Calculated properties

W7MoSe16 (P-6m2)
functional: r²SCAN and r²SCAN+rVV10
remark: signs depend on the cell's orientation
ions' part of the Pockels coefficient (r22): 0.01 pm/V

TaNbMnB4 (Imm2)
functional: r²SCAN + SOC
spin magnetisation: 0.44 T

defect chalcopyrite CdGa2Se4
functional: r2SCAN
volume: 26.1 Å³ per atom
measured: volume 25.28 Å³/atom (diffraction)

YSe(100) (Fm-3m)/NbAs(001) (I41md) junction
functional: r²SCAN+rVV10
shortest distance across: 2.57 Å

GaTi2SiN5 (P-1), non-spin-polarized
functional: r2SCAN
density: 4.24 g/cm³
cohesive energy: 5.81 eV/atom
states at Fermi level: 0.174 per eV per atom

Al3TiMo6N12 (P312)
functional: r2SCAN
shear modulus: 192 GPa
Young's modulus: 470 GPa

K3Li2PdF9 (P-3m1)
functional: r2SCAN
electron density of states mass: 8.3 m_e
effective density of conduction states at 300 K: 6e+20 per cm³
distance to the next conduction band: 0.09 eV
hole mass: 5.0 m_e
hole density of states mass: 9.1 m_e
effective density of valence states at 300 K: 6.9e+20 per cm³

Ba4AuAsO (Cmcm)
functional: r²SCAN+rVV10
nearest neighbours (Ba–O): 2.62 Å
nearest neighbours (Ba–Au): 3.17 Å
nearest neighbours (Ba–As): 3.21 Å

beta-GaO(OH)
functional: derived from HSE06 and from an estimate of the branch point (r²SCAN)
shifted height of the branch point above the conduction-band bottom: -0.951 eV

Rh2PtIn3 (P-3m1)
functional: r2SCAN
formation energy: -0.48 eV per atom

ZnInAlS4 (I-4)
functional: r2SCAN
remark: signs depend on the cell's orientation
piezoelectric strain coefficient (d14): 5.9 pC/N
piezoelectric strain coefficient (d15): 2.1 pC/N
piezoelectric strain coefficient (d31): 1.8 pC/N
piezoelectric strain coefficient (d36): 7.8 pC/N

Al2CS (P-4m2), magnesium on the aluminum site (Mg_Al)
functional: DD-RSH-CAM
transition level above valence band (0/-1): 1.13 eV
transition level below conduction band (0/-1): 0.40 eV

Ag3Au3Al2 (P-62m)
functional: r2SCAN
theoretical band gap with spin-orbit coupling: 0.00 eV

Cu4Sb (I4/m)
functional: r2SCAN
bulk modulus: 121 GPa

Zr3SnO8 (P-43m)
functional: r2SCAN
isochoric specific heat at 298 K: 0.433 J/(g K)

Ga3AlB3N7 (R3m)
functional: PBEsol
lowest optical phonon at the zone centre (negative if imaginary): 81.83 cm⁻¹

V5Ni (Cmcm)
functional: r2SCAN
theoretical band gap: 0.00 eV

film of SrTa2O6(100) (Pnma) on SrTiO3(110) (Pm-3m)
functional: r²SCAN+rVV10 with HSE06 band edges
valence offset (film less substrate): -0.649 eV
conduction offset (film less substrate): 0.819 eV

Cu3Sn(001) (Pmmn)/NdSe2(100) (P21/c) junction
functional: r²SCAN+rVV10
shortest distance across: 2.55 Å
interface dipole: -0.15 eV

TlLuTe2 (R-3m), Pm on Lu's site, in the growth that favours it most
functional: r²SCAN+rVV10 with HSE06 band edges
formation energy with Fermi level at valence band top (charge 0): 0.09 eV

CuPS (Pnma)
functional: r2SCAN
formation energy: -0.30 eV per atom

BaAl2SnO6 (P4/mmm)
functional: r2SCAN
density: 6.322 g/cm³
mean distance to the nearest neighbour: 2.005 Å
lattice constant a: 3.801 Å
lattice constant c: 7.379 Å
mean distance from the Sn site to its 12 nearest neighbours: 2.552 Å

TaFe6P4 (P-6m2)
functional: r2SCAN
shear modulus: 98 GPa
Young's modulus: 244 GPa

SbAsTe3 (Pnma), freestanding sheet, 3-layer slab
functional: r²SCAN+D3(BJ)-ATM
cleavage energy: 0.33 J/m²

IrAgCu6 (P4/mmm), neutral antisite copper on the iridium sublattice (Cu_Ir), vs. pure elements, 32 atoms/cell
functional: PET-MAD-S 1.6 (machine-learned potential)
formation energy: -0.25 eV

Li2CdSiSe3Te (Cm)
functional: r2SCAN
formation energy: -0.87 eV per atom

CaLaRhGe2 (C2/m)
functional: r2SCAN
mean interband ε2 from 800 to 2500 nm: 26

Y6PtP2S3 (C2/m)
functional: r2SCAN
unscreened plasma energy of free electrons: 2.69 eV
least unscreened plasma energy over polarisations: 2.02 eV
lowest plasmon: 16.41 eV
plasmonic quality −ε1/ε2 at 633 nm: 0.00
sunlight absorbed by an opaque piece: 56 %
daylight through a 10 nm film: 65 %

InGaZnO4 (P2/m), zinc–hydrogen defect pair (Zn_Ga–H_i), atomically ordered alloy
functional: HSE06
binding energy (positive if they attract) (Fermi level at the valence band's top): 0.07 eV
binding energy (positive if they attract) (Fermi level at mid-gap): 0.61 eV
binding energy (positive if they attract) (Fermi level at the conduction band's bottom): 0.61 eV
binding energy (positive if they attract) (between neutral defects): 2.99 eV

Cs2KZn2F7 (I4/mmm)
functional: r2SCAN
volume: 16.4 Å³ per atom

GaAlN2 (Pmc21), 300 K
functional: r2SCAN
lattice thermal conductivity (a): 160 W/(m K)
lattice thermal conductivity (b): 120 W/(m K)
lattice thermal conductivity (c): 120 W/(m K)

La2Pt3As (Fmmm)
functional: r2SCAN
absorption of a small sphere in water (400 to 700 nm): 14 μm²/μm³
absorption of a small sphere in water (700 to 1350 nm): 4.4 μm²/μm³